DFT results

Formula & Symmetry & Functional & Result & experimental value \\
\hline
CaCo2In9 & P6/mmm & r2SCAN & ΔE_hull 51 meV/atom; cohesive energy 2.87 eV per atom; electronic density of states at the Fermi level N(E_F) 0.31 per eV per atom; band-structure Sommerfeld coefficient γ_band 8.8 mJ/(mol K²); volumetric mass density 7.22 g/cm3 & - \\
antiperovskite Y3InC & - & r2SCAN & isochoric heat capacity C_V at T = 50 K 41.0 J/(mol K); isochoric heat capacity C_V at T = 100 K 77.5 J/(mol K); isochoric heat capacity C_V at T = 200 K 104.0 J/(mol K); isochoric heat capacity C_V at T = 298 K 114.0 J/(mol K); isochoric heat capacity C_V at T = 600 K 121.5 J/(mol K); isochoric heat capacity C_V at T = 1000 K 123.5 J/(mol K) & - \\
PtPdSb4 & R-3m & PBEsol+DMFT & electronic specific heat coefficient 3.432 mJ/(mol K²) & - \\
PtPo & R-3m & r2SCAN+rVV10 & ΔE_hull 0.0 meV/atom; cohesive energy 4.51 eV per atom; electronic density of states at the Fermi level N(E_F) 0.46 per eV per atom; band-structure Sommerfeld coefficient γ_band 2.16 mJ/(mol K²); volumetric mass density 13.52 g/cm3; formation energy with SOC -0.140 eV per atom & - \\
NiAlGa & Amm2 & PBEsol+DMFT & electronic specific heat coefficient 2.892 mJ/(mol K²) & - \\
Ta2VC2 & R-3m & PBEsol+DMFT & electronic specific heat coefficient 4.390 mJ/(mol K²) & - \\
alpha-B & R-3m & r2SCAN & V(300 K) 7.32 Å³/atom; ρ(300 K) 2.45 g/cm3; static bulk modulus B_0 214 GPa; bulk modulus K at T = 0 K 206 GPa; bulk modulus K at T = 300 K 205 GPa; heat capacity C_p at 300 K 11.0 J/(mol K) & volume 7.32 Å³/atom (diffraction); B (phase not stated): bulk modulus 187 GPa; B (β-rhombohedral, R-3m): density 2.3 g/cm³ (single crystal, X-ray density, X-ray diffraction), heat capacity 2.65 cal/(mol K) (298 K) \\
NbMoPtNi & Pmmm & PBEsol+DMFT & electronic specific heat coefficient 8.540 mJ/(mol K²) & - \\